First-principles data

C16H21AlClN (P-1) by r2SCAN+rVV10 => calculated least direct gap 4.41 eV
aluminum nitride (AlN) by HSE => calculated least direct gap 5.60 eV, calculated band gap with spin-orbit coupling 5.60 eV; vs expt.: band gap = 6.2 eV (2H, 300 K), band gap = 6.0 eV (hexagonal)
RbAgCoCl4 (P21/m) by r2SCAN+U+rVV10 => calculated least direct gap 3.01 eV
Li2SrGeS4 (I-42m) by HSE => calculated least direct gap 3.24 eV, density 2.99 g/cm³, energy above competing phases -30 meV/atom; vs expt.: band gap = 3.75 eV (powder, optical absorption edge), density = 3.027 g/cm³ (tetragonal, calculated from X-ray cell)
orthorhombic inverse perovskite Sr3SiO by HSE => calculated least direct gap 0.76 eV; vs expt.: optical gap = 0.84 eV (from a Tauc plot for a direct gap, at room temperature, by diffuse reflectance, on a pressed powder)
Bi12MnO20 (C2) by HSE => calculated least direct gap 2.54 eV, calculated band gap with spin-orbit coupling 2.47 eV
ZnP4O11 (P-1) by r²SCAN => calculated least direct gap 5.53 eV
Li2HfBr6 (P-31c) by HSE => calculated least direct gap 4.45 eV, calculated band gap with spin-orbit coupling 4.12 eV, calculated least direct gap with spin-orbit coupling 4.24 eV
K2Tl3InCl6 (C2/m) by HSE => calculated least direct gap 3.06 eV, calculated band gap with spin-orbit coupling 2.93 eV, calculated least direct gap with spin-orbit coupling 2.93 eV
CsAgF3 (I4/mmm) by HSE => calculated least direct gap 1.31 eV
SrPr2Se4 (I-42d) by HSE (remark: 4f levels left out) => calculated least direct gap 2.51 eV
CsZnMnF6 (Imma) by HSE => calculated least direct gap 3.58 eV
BaCaZnBi2 (Cmc21) by GW (G₀W₀@HSE06) => calculated least direct gap 0.61 eV, quasiparticle weight at valence top 0.76, quasiparticle weight at conduction bottom 0.76
K2NpPuBr8 (P-1) by r2SCAN+U => calculated least direct gap 1.49 eV, calculated band gap with spin-orbit coupling 1.42 eV
Na2InAlSn4 (P21) by r2SCANh => calculated least direct gap 1.15 eV, density 4.84 g/cm³, energy above competing phases 3 meV/atom
Ca2Si5N8 (P21) by HSE => calculated least direct gap 4.68 eV, calculated band gap with spin-orbit coupling 4.55 eV; vs expt.: Ca2Si5N8 (monoclinic, Cc): optical gap = 4.44 eV
HfTiSi2O8 (I-4m2) by r²SCAN => calculated least direct gap 3.06 eV, calculated band gap with spin-orbit coupling 2.96 eV
RhRuF6 (R-3) by HSE => calculated least direct gap 2.65 eV
ScSbO4 (P21/c) by HSE => calculated least direct gap 4.09 eV, calculated band gap with spin-orbit coupling 4.09 eV, calculated least direct gap with spin-orbit coupling 4.09 eV
nickel tantalate (NiTa2O6) (Pbcn) by r2SCAN+U => calculated least direct gap 4.01 eV, calculated band gap with spin-orbit coupling 3.61 eV
ordered Hf0.25Ti0.75O2 (P-1) by HSE => calculated least direct gap 4.18 eV, calculated band gap with spin-orbit coupling 4.06 eV
Rb4BrClF2 (Imma) by HSE => calculated least direct gap 5.76 eV, calculated band gap with spin-orbit coupling 5.69 eV
Rb3AgSi4 (Pmmn) by r²SCAN => calculated least direct gap 1.62 eV
K2CeYO4 (P2/m) by HSE => calculated least direct gap 2.73 eV